First-principles data

InZnAs2 [P2/m, No. 10], fixed InAuAs2 cell; HSE03; computed band gap: 0.00 eV
BiN2F5 [Immm, No. 71]; HSE06+D3; computed band gap: 4.47 eV
CuReO4 [P-3, No. 147]; r²SCAN+U+rVV10; computed band gap: 2.56 eV
CoNi3Cu2Sn2 [Fmmm, No. 69]; HISS; computed band gap: 0.00 eV
Na2CuPS4 [I-4, No. 82]; HSE; computed band gap: 3.38 eV
Na2In2GeS6 [Cc, No. 9]; HSE06+D3; computed band gap: 3.38 eV; vs experimental value: band gap 3.17 eV (powder, 298 K, UV-vis diffuse reflectance)
Zn3BeTe4 [I-42m, No. 121]; HSE; computed band gap: 2.79 eV
PbZn2CdSe2Te2 [Cm, No. 8]; HSE; computed band gap: 1.58 eV
TlNO3-III; HSE; computed band gap: 4.55 eV
HfRhBi [F-43m, No. 216]; HSE; computed band gap: 0.75 eV
FePt2Pd6 [C2/m]; LDA; computed band gap: 0.00 eV
K2Li4LaAcAs4 [C2/m]; SCAN+rVV10; computed band gap: 1.29 eV
LaBO3 [Pnma, No. 62]; HSE; computed band gap: 6.68 eV
Ge3TeSe2 [P3m1, No. 156]; HSE; computed band gap: 0.80 eV
Sr2GaAlTe5 [Cmc21]; HSE; computed band gap: 1.25 eV
ScHf2Zr5 [I4/mmm, No. 139]; r²SCAN; computed band gap: 0.00 eV